Crystal, Symmetry, Functional, Remark, Result, experiment
TaPtSn, "F-43m, no. 216", PBE, -, largest atomic moment 0.33 μB; magnetisation 0.10 T; size of the spin polarisation at Fermi level 51 %; lead of parallel spins over the best other order 6 meV per magnetic atom, -
Na5Ag2F8, "Immm, no. 71", r²SCAN, -, largest atomic moment 0.38 μB; magnetisation 0.00 T; lead of parallel spins over the best other order -7 meV per magnetic atom, -
AgMn2Se3, "Cc, no. 9", r2SCAN+rVV10, -, largest atomic moment 4.13 μB; magnetisation 0.71 T; size of the spin polarisation at Fermi level 100 %; lead of parallel spins over the best other order 34 meV per magnetic atom, -
Sr2NiMnO6, Fm-3m, r2SCAN+U, -, largest atomic moment 2.83 μB; magnetisation 0.31 T; size of the spin polarisation at Fermi level 99 %; lead of parallel spins over the best other order 70 meV per magnetic atom, -
Li2Fe3Ni9P7, "P-6, no. 174", r²SCAN, -, largest atomic moment 2.57 μB; magnetisation 0.00 T; size of the spin polarisation at Fermi level 0.0 %; lead of parallel spins over the best other order -39.2 meV per magnetic atom, -
Cs4NiAl3O8, "P-4, no. 81", r²SCAN, -, largest atomic moment 1.93 μB; magnetisation 0.00 T; lead of parallel spins over the best other order -5.5 meV per magnetic atom, -
K2CoS2, "Ibam, no. 72", r²SCAN, -, largest atomic moment 2.25 μB; magnetisation 0.00 T; lead of parallel spins over the best other order -112 meV per magnetic atom, -
CeGa2, "P6/mmm, no. 191", PBE, -, largest atomic moment 0.69 μB; magnetisation 0.00 T; size of the spin polarisation at Fermi level 0.0 %; lead of parallel spins over the best other order -1 meV per magnetic atom, saturation moment per atom = 0.4667 μB
Li2FeGaO4, "P2/m, no. 10", r2SCAN+U, -, largest atomic moment 4.00 μB; magnetisation 0.00 T; lead of parallel spins over the best other order -8 meV per magnetic atom, -
K4Ag(CO3)2F2, Cmce, r²SCAN, -, largest atomic moment 0.06 μB; magnetisation 0.03 T; size of the spin polarisation at Fermi level 94 %; lead of parallel spins over the best other order 10 meV per magnetic atom, -
Li7Mn2O6F3, "P-31m, no. 162", r2SCAN+U, the magnetic order is undecided, largest atomic moment 2.61 μB; magnetisation 0.48 T; lead of parallel spins over the best other order 0.0 meV per magnetic atom, -
ScMoF6, "Fm-3m, no. 225", r2SCAN+U, -, largest atomic moment 1.75 μB; magnetisation 0.00 T; lead of parallel spins over the best other order -2 meV per magnetic atom, -
K3YbV2O8, "P-3m1, no. 164", r²SCAN, -, largest atomic moment 0.94 μB, -
Mn2AlB4, "Immm, no. 71", r²SCAN, -, largest atomic moment 2.35 μB; magnetisation 0.00 T; size of the spin polarisation at Fermi level 0.0 %; lead of parallel spins over the best other order -33.2 meV per magnetic atom, -
BaMoF5, "C2/c, no. 15", PBEsol, -, largest atomic moment 1.58 μB; magnetisation 0.00 T; lead of parallel spins over the best other order -26 meV per magnetic atom, -
K2CoO3, "P-1, no. 2", r2SCAN+U, -, largest atomic moment 2.84 μB; magnetisation 0.00 T; lead of parallel spins over the best other order -82.2 meV per magnetic atom, -
GdZrSb, "I4/mmm, no. 139", r2SCAN+rVV10, the magnetic order is undecided, largest atomic moment 7.30 μB; magnetisation 1.19 T; size of the spin polarisation at Fermi level 18 %; lead of parallel spins over the best other order 1 meV per magnetic atom, -
Na2Ni3RuO8, "C2/m, no. 12", r2SCAN+U, the magnetic order is undecided, largest atomic moment 1.50 μB; magnetisation 0.00 T, -
MnFeCoSi, "P42/mmc, no. 131", r²SCAN, -, largest atomic moment 2.85 μB; magnetisation 1.08 T; size of the spin polarisation at Fermi level 99 %; lead of parallel spins over the best other order 65 meV per magnetic atom, "MnFeCoSi (F-43m): ordered moment = 2.22 μB (polycrystal, for Mn, 295 K, XMCD sum rules); MnFeCoSi (F-43m): saturation moment per atom = 0.8825 μB (single crystal, 50 K, magnetometry)"
Mn2RuBe3, "P-3m1, no. 164", r²SCAN, -, largest atomic moment 3.26 μB; magnetisation 0.00 T; size of the spin polarisation at Fermi level 0.0 %; lead of parallel spins over the best other order -54 meV per magnetic atom, -
Hf2FeCoAs2, "I-42d, no. 122", PBE, -, largest atomic moment 0.88 μB; magnetisation 0.11 T; size of the spin polarisation at Fermi level 85 %; lead of parallel spins over the best other order 21 meV per magnetic atom, -
NiAlO2, R-3m, r2SCAN+U, the magnetic order is undecided, largest atomic moment 1.04 μB; magnetisation 0.30 T; size of the spin polarisation at Fermi level 100 %; lead of parallel spins over the best other order -1.1 meV per magnetic atom, -
TiCrC2, "P63/mmc, no. 194", r²SCAN, -, largest atomic moment 0.32 μB; magnetisation 0.00 T; size of the spin polarisation at Fermi level 0.0 %; lead of parallel spins over the best other order -0.5 meV per magnetic atom, -
Zr3Ti2Al3, "P63/mcm, no. 193", r²SCAN, -, largest atomic moment 0.59 μB; magnetisation 0.00 T; size of the spin polarisation at Fermi level 0.0 %; lead of parallel spins over the best other order -4.8 meV per magnetic atom, -
La8Pt, "Fm-3m, no. 225", r²SCAN, -, largest atomic moment 0.15 μB; magnetisation 0.07 T; size of the spin polarisation at Fermi level 21 %; lead of parallel spins over the best other order 9 meV per magnetic atom, -
K2Cr3F9, "Cm, no. 8", r2SCAN+U, -, largest atomic moment 3.06 μB; magnetisation 0.64 T, -
V2TcRu, "Fm-3m, no. 225", r²SCAN, -, largest atomic moment 0.48 μB; magnetisation 0.14 T; size of the spin polarisation at Fermi level 61 %; lead of parallel spins over the best other order 7 meV per magnetic atom, -
TiVH3, "Cmmm, no. 65", r²SCAN, -, largest atomic moment 1.14 μB; magnetisation 0.00 T; size of the spin polarisation at Fermi level 0.0 %; lead of parallel spins over the best other order -69 meV per magnetic atom, -
ArCr2CF2, P-3m1, r2SCAN+rVV10, -, largest atomic moment 2.48 μB; magnetisation 0.00 T; lead of parallel spins over the best other order -312 meV per magnetic atom, -
CsVMoBr6, "P3m1, no. 156", r2SCAN+U, -, largest atomic moment 2.54 μB; magnetisation 0.00 T, -
CuFe4S4, "Pmm2, no. 25", r2SCAN+rVV10, -, largest atomic moment 3.00 μB; magnetisation 0.00 T; lead of parallel spins over the best other order -186 meV per magnetic atom, -
CaTc2Si2, I4/mmm, r²SCAN, -, largest atomic moment 0.70 μB; magnetisation 0.00 T; size of the spin polarisation at Fermi level 0.0 %; lead of parallel spins over the best other order -6 meV per magnetic atom, -